Calculated properties

compound & symmetry & case & functional & remark & result & measured \\
\hline
LiMgVO4 & Cmcm, no. 63 & - & r²SCAN & - & volume 10.7 Å^3/atom & volume 10.80 Å³/atom (293 K, diffraction) \\
CrAs2F & C2 & - & r²SCAN & - & 3d orbital population per Cr atom (occupied states) 4.5; band center ε_3d − E_F of occupied Cr states -2.45 eV; 4s orbital population per As atom (occupied states) 1.7; band center ε_4s − E_F of occupied As states -11.01 eV; 4p orbital population per As atom (occupied states) 3.3; band center ε_4p − E_F of occupied As states -3.14 eV & - \\
C12H24MnN10O10 & P-1, no. 2 & - & r2SCAN+rVV10 & - & opposite-spin valence band edge below the VBM 1.70 eV; opposite-spin CBM relative to the overall CBM 0.00 eV & - \\
Ba3SrS4 (001) & P4/mmm, no. 123 & SrS-terminated, with BaS beneath, from the bulk band edges & r2SCAN+rVV10 & - & conduction band minimum below the vacuum level 2.59 eV & - \\
Tl2BaNp3O12 & R-3m, no. 166 & - & r²SCAN & - & saturation magnetization 0.036 T; degree of spin polarisation at the Fermi energy 100 % & - \\
C26H26Cl2N2S3 & P-1, no. 2 & - & r2SCAN+D3(BJ) & - & electron effective mass 1.90 m_e & - \\
LaBi2 & Pnnm, no. 58 & - & linear response in r2SCAN & - & r2SCAN electron-phonon coupling strength 0.47 & - \\
BaAgTaSe4 & P21/m, no. 11 & - & r2SCAN+rVV10 & - & electric field gradient (EFG) V_zz at silver nuclei -7.33 ×10²¹ V/m²; Ag quadrupolar asymmetry parameter η_Q 0.49; electric field gradient (EFG) V_zz at barium nuclei -6.68 ×10²¹ V/m²; Ba quadrupolar asymmetry parameter η_Q 0.55; magnitude of the Ba quadrupole coupling constant 38.1 MHz; highest NQR transition frequency for Ba 20.0 MHz & - \\
PdGa5 on InGaP2(110) & - & - & r²SCAN & - & γ_int 0.21 J m⁻² & - \\
MoPd2Si3 & Pmc21, no. 26 & - & r²SCAN & - & color coordinate L* 73; redness (a*) 0.00; CIELAB b* 1; C* 1 & - \\
PbFCl-type BiOBr & - & holes & r2SCAN with spin–orbit coupling & - & (S²σ/τ)_max at T = 300 K 28 ×10¹⁰ W/(m K² s); (S²σ/τ)_max at T = 600 K 55 ×10¹⁰ W/(m K² s); (S²σ/τ)_max at T = 900 K 71 ×10¹⁰ W/(m K² s) & - \\
Hf2CrMn3 & R-3m & - & r²SCAN & - & m(Hf) -0.48 Bohr magnetons; m(Cr) -2.59 Bohr magnetons; m(Mn) 2.68 Bohr magnetons & - \\
Rb2Cr2O7 & C2/c & - & r²SCAN & - & mean phonon frequency ⟨ω⟩ for Rb atoms 76 1/cm; mean phonon frequency ⟨ω⟩ for Cr atoms 431 1/cm; mean phonon frequency ⟨ω⟩ for O atoms 427 1/cm & - \\
Bi2NiO6 & Pnnm & - & r2SCAN+U shifted to the HSE06 gap & - & a-axis refractive index at 589 nm 2.63; RI at 589 nm (along b) 2.89; n (E ∥ c, λ = 589 nm) 2.73 & - \\
ScNaTe2 & P-421m, no. 113 & - & PBEsol & - & minimum optical phonon frequency ω_min at the Γ point (imaginary modes negative) -59.70 1/cm & - \\
Sc5Pd4Al & P4/mmm, no. 123 & - & r²SCAN & - & elastic stiffness C11 156 GPa; elastic stiffness C12 85.1 GPa; elastic stiffness C13 88.8 GPa; elastic stiffness C33 146 GPa; elastic stiffness C44 49.0 GPa; elastic stiffness C66 54.2 GPa & - \\
Ca2RhZn6 & P-3m1 & - & r²SCAN & - & imaginary part of the interband dielectric function at 3 eV 9.0; imaginary part of the interband dielectric function at 5 eV 3.6 & - \\
BiNi2O4 & Fd-3m, no. 227 & - & HSE06 & - & calculated band gap E_g 0.00 eV & - \\
AlNS2Cl6 & P21/m, no. 11 & - & r2SCAN+rVV10 & - & E_above_hull 58 meV atom⁻¹; atomization energy per atom 3.10 eV/atom; volumetric mass density 2.12 g/cm³ & - \\
Ag2ZrS3 & Cc, no. 9 & - & r²SCAN & - & elastic stiffness C44 10.9 GPa; elastic stiffness C55 21.6 GPa; elastic stiffness C66 9.8 GPa; elastic stiffness C15 5.5 GPa; elastic stiffness C25 2.0 GPa; elastic stiffness C35 4.6 GPa & - \\
VB3 & Amm2, no. 38 & - & r²SCAN & metallic, and in good metals electrons carry most of the heat & B/G ratio 1.18; P-wave velocity V_P 11.5 km/s; transverse elastic wave velocity v_t 7.23 km/s; v_m 7.96 km/s; Debye temperature θ_D 1212 K; minimal lattice thermal conductivity (k_min) 3.8 W/m·K & - \\
P63/mmc C(0001) on P63/mmc LiO(0001) & - & - & r2SCAN+rVV10 with HSE06 band edges & this method failed a lab check: a barrier's change between two metals on one substrate & Schottky barrier Φ_n 3.28 eV; Schottky barrier Φ_p 1.08 eV & - \\
zinc blende InP & - & structure from r2SCAN with the rVV10 vdW correction & HISS & - & calculated band gap E_g 1.80 eV & band gap 1.35 eV (300 K) \\
Ba2BiSbS5 & Cmc21, no. 36 & - & r2SCAN+rVV10 & - & E_above_hull 75 meV atom⁻¹; atomization energy per atom 4.10 eV/atom; volumetric mass density 5.07 g/cm³; ΔE_f with SOC -1.263 eV/atom & - \\
Ca2ZnF6 & P21/c & - & r²SCAN & - & ∂E_g/∂p 81.1 meV/GPa; calculated V(dE_g/dV) -2.58 eV; calculated logarithmic volume derivative of the minimum direct bandgap -2.51 eV; bulk modulus 31.8 GPa & - \\
MgSe2O5 & Pbcn, no. 60 & - & r²SCAN & - & rigidity modulus 38 GPa; elastic modulus (E) 96 GPa & - \\
In2GaP3 & I-4m2 & at 2 GPa & r2SCANh & - & calculated direct gap E_g,dir 1.888 eV & - \\
Ga5B3N7Sb & P3m1, no. 156 & - & HSE06 & - & calculated band gap E_g 0.00 eV & - \\
CsSbSe2 & P21/c, no. 14 & Vac_Se⁰ & r2SCAN+rVV10 & - & net magnetic moment of the vacancy supercell relative to the pristine supercell 0.00 Bohr magnetons & - \\
In4As3P & Pmm2, no. 25 & As_i, at the defect's most favorable μ limit & r2SCAN+rVV10 with HSE06 band edges & further charges may be stable & defect formation energy at the valence band maximum (q = +3) 2.34 eV; defect formation energy at the valence band maximum (q = +2) 2.46 eV; defect formation energy at the valence band maximum (q = +1) 2.43 eV; defect formation energy at the valence band maximum (q = -1) 3.98 eV & - \\
CoTcCl6 & C2/m, no. 12 & - & r2SCAN+U+rVV10 & - & calculated band gap E_g 1.90 eV & - \\
CdIn4Bi4S & R3m, no. 160 & - & r²SCAN & without LO-TO splitting & highest phonon wavenumber at q = 0 (without LO–TO splitting) 279 1/cm & - \\